Calculated properties

Ca2ZnO3 (Immm)
functional: hybrid DFT (HSE06)
electronic permittivity: 3.74
refractive index: 1.93
birefringence: 0.033
reflectance below the gap: 0.101
electronic polarisability: 8.45 Å³ per formula unit

YCu3O2(SeO3)2Cl (Pmmn)
functional: r2SCAN and HSE06
electronic permittivity: 3.72
refractive index: 1.93
birefringence: 0.073
reflectance below the gap: 0.100
electronic polarisability: 23.6 Å³ per formula unit
highest polar longitudinal frequency: 825 cm-1

CrGeON (Pmc2_1)
functional: r2SCAN and HSE06
electronic permittivity: 9.37
ionic permittivity: 3.66
refractive index: 3.06
birefringence: 1.533
reflectance below the gap: 0.258
electronic polarisability: 9.54 Å³ per formula unit

NaSbO3 (Fd-3m)
functional: DFT (r2SCAN)
electronic permittivity: 3.19
ionic permittivity: 6.79
refractive index: 1.79
birefringence: 0.000
reflectance below the gap: 0.079
electronic polarisability: 6.80 Å³ per formula unit
experiment: NaSbO3 (R-3): refractive index 1.75 (powder, commercial grade, about 95% pure), size of the birefringence 0.21 (at 589 nm, optically negative, rotary compensator)

Ti4SrBa3O12 (I4mm)
functional: hybrid DFT (HSE06)
electronic permittivity: 4.98
refractive index: 2.23
birefringence: 0.088
reflectance below the gap: 0.145
electronic polarisability: 34.6 Å³ per formula unit

TcLa7Cl12 (R-3)
functional: r2SCAN+rVV10 shifted to the HSE06 gap
electronic permittivity: 22.0
direct absorption at 589 nm: 8.2 per μm
efficiency of an ideal solar cell 0.5 μm thick by direct absorption: 1.1 %

UCu2Sr2S5 (C2/m)
functional: r2SCAN and HSE06
electronic permittivity: 6.10
ionic permittivity: 8.09
refractive index: 2.47
birefringence: 0.232
reflectance below the gap: 0.180
electronic polarisability: 32.7 Å³ per formula unit

defect chalcopyrite Ga2ZnTe4
functional: hybrid DFT (HSE06)
electronic permittivity: 8.54
refractive index: 2.92
birefringence: 0.026
reflectance below the gap: 0.240
electronic polarisability: 36.0 Å³ per formula unit